Simulation summary

Calculations on fluorite-type PtAl2 (Fm-3m) with r2SCAN meta-GGA yield a pressure coefficient dω/dp of the highest optical phonon of 4.1 cm-1/GPa, a Gruneisen parameter of the highest phonon mode of 1.96, a minimum mode Grüneisen parameter for frequencies at or above 50 cm-1 of 1.96 and a bulk modulus B of 142 GPa.

Calculations on strontium tin oxide (Sr2SnO4) (Cmce, no. 64) with r2SCAN meta-GGA yield a pressure coefficient dω/dp of the highest optical phonon of 10.6 cm-1/GPa, a Gruneisen parameter of the highest phonon mode of 1.71, a minimum mode Grüneisen parameter for frequencies at or above 50 cm-1 of 0.2 and a bulk modulus B of 124 GPa. Measurements on Sr2SnO4 (I4/mmm) find a bulk modulus of 122 GPa (powder, synchrotron XRD in a diamond anvil cell).